DFT results

As2S1.5Se1.5 in P21/c, random alloy; DFT-HSE06; energy gap to the conduction band edge at the Γ point: 2.32 eV; band gap from the valence band maximum to the conduction band edge near k = (0.23, 0.31, −0.28): 2.34 eV
rhombohedral NbZrRuN2 in R3m, -3% uniaxial strain along [0001], other dimensions held; AM05; DOS within ~0.2 eV of E_F: 0.590 states/eV per atom
α-ThSi2-type LaSi2 in I41/amd; DFT-r2SCAN; n(La 5d) per atom summed over filled states: 2.2; barycentre of the filled part of the La 5d band referenced to the Fermi energy: -2.79 eV; n(La 4f) per atom summed over filled states: 0.2; barycentre of the filled part of the La 4f band referenced to the Fermi energy: -1.61 eV; n(Si 3p) per atom summed over filled states: 2.8; barycentre of the filled part of the Si 3p band referenced to the Fermi energy: -3.81 eV
Ti2TaNb3 in Cmmm; vdW-DF-C09; DOS within ~0.2 eV of E_F: 1.766 states/eV per atom
In0.73Si0.14W0.13O1.77 glass; r²SCAN+rVV10 (remark: a learned potential made the glass); specific mass: 6.38 g/cc
orthorhombic In2Se in Cmcm, on the lattice of In2Te; DFT-HSE06; lowest q = 0 optical phonon frequency ν_opt (minus sign if imaginary): -46.93 cm-1
ZnxCu1−xWO4 (x = 0.25) in P2/c, chemically disordered alloy; DFT-r2SCAN (remark: The cell didn't keep the structure that is given, since the atoms of one kind of site moved 0.11 Å together and it was strained by 6%, so its values are those of a distorted form); mean absolute spin magnetic moment within Cu atomic spheres: 0.69 μB
Zr5Pb2Te in Cmcm, (111) surface; r²SCAN+rVV10; surface formation energy: 1.4 J m-2
TeO2 in P21/c; DFT-HSE06; calculated lowest direct bandgap: 4.37 eV [experimental value: TeO2 (alpha-TeO2 (paratellurite), P41212): smallest direct gap = 3.79 eV (powder, diffuse reflectance spectroscopy)]
Ti5CN4 in Immm; DFT-r2SCAN; energy below which phonons contribute half of the electrical resistivity at 77 K: 23 meV
Ti2Fe2Pt2GaAl in P-4m2; DFT-r2SCAN; magnetization M: 0.0 μB/atom
Ir(100) contact to PtSe2 monolayer; r²SCAN+rVV10; rigid work of separation: 1.873 J m-2; vertical distance between the monolayer and the surface: 2.247 angstrom; contact work function: 5.758 eV; vacuum level change (sheet-covered minus bare surface): -0.697 eV
(0001) rhombohedral ScKO2 surface in R-3m, terminated by a half-occupied layer of K, with O beneath; DFT-r2SCAN (remark: The ionisation energy lies outside the usual range, so it may be wrong; The electron affinity lies outside the usual range, so it may be wrong); outward relaxation of surface K atoms relative to the slab center: -0.29 angstrom
Ca4GdO(BO3)3 in Cm; r²SCAN shifted to the HSE06 gap; refractive index n (λ → ∞): 1.72; ion-clamped dielectric constant: 2.95; real refractive index (589 nm): 1.73; long-wavelength birefringence: 0.027; optical anisotropy Δn (589 nm): 0.028; Abbe number (ν_d): 58 [experimental value: size of the birefringence = 0.033 (single crystal, at 1064 nm)]
orthorhombic MoBiS3 in Pma2; r²SCAN+rVV10; enthalpy of formation: -0.7 eV per atom
orthorhombic Cd3PbSe3Te in Pmm2; optPBE-vdW; cell volume per atom: 34 Å³ per atom